DFT results

- Bi3SbS2Te4 in R3m, (0001) biaxial strain, ε = -3.6%: HSE06+D3 volume 29.8 Å³/atom
- MgBe2P2 in P-3m1: r2SCAN volume 14.2 Å³/atom
- La2Ni3P4 in P-4m2: r2SCAN volume 16.7 Å³/atom
- TiWSSe3 in P3m1: GFN1-xTB (tight binding) (remark: doubtful: it relaxed to a cell whose proportions differ from the given one's by over 8%) volume 17.7 Å³/atom
- WPt3 in P4/mmm: LDA volume 14.8 Å³/atom
- RbTl(SO4)2 in R32: r2SCAN volume 15.0 Å³/atom
- ZrTa2W8 in C2/m: HSE06 volume 16.6 Å³/atom
- Zr4O7F in Imm2: r2SCAN volume 13.2 Å³/atom
- Nb3Cr2Ru in P4/mmm: r2SCAN volume 15.1 Å³/atom
- AlGa3Te3Se in Cm: rev-vdW-DF2 volume 29.3 Å³/atom
- CrOF2 in P4/mmm: AM05 (remark: not the ground state) volume 12.8 Å³/atom
- Tm2PdPtBi2 in P-4m2: PBEsol volume 24.5 Å³/atom
- avicennite (Tl2O3): AM05 volume 15.0 Å³/atom; vs experimental value: volume = 14.62 Å³/atom (diffraction)
- Y6PN2S2 in C2/m: r2SCAN volume 20.1 Å³/atom
- Pb3Mg2S5 in R-3m: r2SCAN volume 23.0 Å³/atom
- MgAgGaTe3 in Cm: PBEsol volume 31.1 Å³/atom